Simulation summary

crystal  symmetry  case  functional  result  experiment
Zr₃Pt₂P₄  P3̄m1  -  DFT-r2SCAN  theoretical band-gap energy 0.0 eV  -
tungstic oxide  P2₁/c  -  DFT-r2SCAN  cell volume per atom 14 Å3/atom  WO3 (P4/nmm): volume = 13.83 Å³/atom (diffraction)
beryllium tetraboride  Pnnm  ISPIN = 1  DFT-PBE  elastic shear modulus 141 GPa; E 345 GPa  -
Al₂TeO₆  P4₂/mnm  -  DFT-r2SCAN  cell volume per atom 10 Å3/atom  -
Y3Au3Sb4  I-43d  -  a learned potential, quasi-harmonic to first order, on a structure that the potential relaxed and DFT didn't  direction-averaged linear CTE at 300 K (MLIP) 11.3 ppm/K; average linear CTE (300–1000 K, MLIP) 11.5 ppm/K; MLIP-predicted mode-averaged Gruneisen parameter at T = 300 K 1.88; thermal pressure coefficient at 300 K from a machine-learning potential 3.22 MPa/K; axial thermal expansivity along a at T = 300 K using a machine-learned force field 11.3 ppm/K; linear thermal expansion coefficient along the b axis at 300 K from a machine-learned potential 11.3 ppm/K  -
CsAgC₄Cl₂  P2₁/m  -  r2SCAN+rVV10  magnetic moment 0.0 μB/atom  -
ordered Nb₀.₂₅Ta₀.₇₅  P4/mmm  -  DFT-PBEsol  room-temperature resistivity 14 micro-ohm cm  -
rock-salt sodium bromide  -  -1.5% (110) biaxial strain, out-of-plane dimension fixed  GW (G₀W₀@PBE)  theoretical band-gap energy 6.7 eV  unstrained NaBr (Fm-3m): band gap = 7.7 eV (single crystal)
Lu₃GaZr₂F₂₀  C2  -  DFT-r2SCAN  volumetric mass density 4.95 g cm⁻³; energy relative to competing phases 39 meV per atom; cohesion energy 5.71 eV per atom  -
YGeSi  Cmcm  -  DFT-r2SCAN  volumetric mass density 5.02 g cm⁻³; energy relative to competing phases 65 meV per atom; cohesion energy 4.83 eV per atom; electronic DOS g(EF) 0.41 per eV per atom  -
CsCl-type CuY  -  -  DFT-PBE  density of states within about 0.2 eV of the Fermi energy 0.602 states/eV per atom; mean Fermi speed 5.696 10⁵ m/s  -
Pd₆HgTe₂  I4mm  -  DFT-r2SCAN  theoretical band-gap energy 0.0 eV  -
sodium tetrachloropalladate(II)  P4/mmm  -  r2SCAN+rVV10  cell volume per atom 23 Å3/atom  Na2PdCl4 (P4/ncc): volume = 24.56 Å³/atom (diffraction)
hcp titanium  -  -3.6% isotropic strain within the (0001) plane  spline MEAM (force field)  lowest q = 0 optical phonon frequency ν_opt (minus sign if imaginary) 118.8 cm^-1  -
NaZnNb₃O₉  P3c1  -  DFT-r2SCAN  enthalpy of formation -2.6 eV per atom  -
Sc₃In₃AlN₇  Cm  +3% (001) biaxial strain, out-of-plane dimension fixed  DFT-r2SCAN  hole effective mass mh* harmonically averaged over directions 0.822 mₑ; ΔE vs. the undeformed cell 29.14 meV per atom; ⟨σ∥⟩ (tension positive) 12.92 GPa  -
L12 TiPd₃  -  -  DFT-r2SCAN  mean Fermi speed 2.680 10⁵ m/s; direction-averaged ωp 2.677 eV; ⟨ρλ⟩ (orientational average) 31.20 10⁻¹⁶ Ω m²  -
ruthenium monophosphide  Pnma  -  DFT-r2SCAN  volumetric mass density 8.13 g cm⁻³; cohesion energy 5.47 eV per atom; electronic DOS g(EF) 0.20 per eV per atom  density = 8.194 g/cm³ (x-ray)
Ca2AsI  R-3m  -  DFT-PBE  cell volume per atom 31 Å3/atom  volume = 31.10 Å³/atom (diffraction)
Ba₂Ga₃Si  P6̄m2  -  DFT-r2SCAN  volumetric mass density 5.09 g cm⁻³; cohesion energy 3.43 eV per atom; electronic DOS g(EF) 0.52 per eV per atom  -
lead niobate  P3̄1m  -  DFT-PBEsol  lowest q = 0 optical phonon frequency ν_opt (minus sign if imaginary) -94.40 cm^-1; average ε∞ 5.762; directionally averaged long-wavelength refractive index 2.401; linear birefringence (e-ray index minus o-ray index) -0.214  PbNb2O6 (phase not stated): refractive index = 2.6 (at 671 nm, greatest principal value)
NaAgCuFeO4  P3m1  -  r2SCAN+U  enthalpy of formation -1.2 eV per atom  -
β-mercury(II) iodate  -  -  r2SCAN, for one domain at 0 K  absolute value of the piezoelectric charge constant d33 along the c axis 0.0 pC/N  -
SnSiO4  I41/amd  -  DFT-PBE  magnetic moment 0.0 μB/atom  -
ZnInPS  R3m  -  DFT-PBEsol  conduction-band effective mass 0.11 mₑ  -
KBiP₂O₇  Cmcm  -  DFT-r2SCAN  volumetric mass density 4.22 g cm⁻³; energy relative to competing phases 28 meV per atom; cohesion energy 4.93 eV per atom  -
NbGe3  I4/mmm  -  PET-OMat-S (machine-learned potential)  cell volume per atom 18 Å3/atom  -
RbKAu  Pnma  -  DFT-r2SCAN  enthalpy of formation -0.2 eV per atom  -
Be(N₃)Cl  Pnma  -  r2SCAN, of the electrons alone, at long wavelengths  birefringence Δn 0.314; index of refraction (n) 1.670  -
ScRh₃H₃  R3m  -  DFT-r2SCAN  enthalpy of formation -0.5 eV per atom  -
Ca₄FeO₅  Cm  element: Fe  PBEsol+U+V (U and V by linear response)  maximum atomic moment m_max within PBEsol+U+V 3.51 μB  -
Na₃SeF  Pm3̄m  -  DFT-r2SCAN  optical permittivity ε_opt 3.33; lowest optical phonon frequency at Γ 108 cm^-1; maximum zone-center phonon frequency with LO-TO splitting 362 cm^-1; mean infrared-active phonon frequency 119 cm^-1  -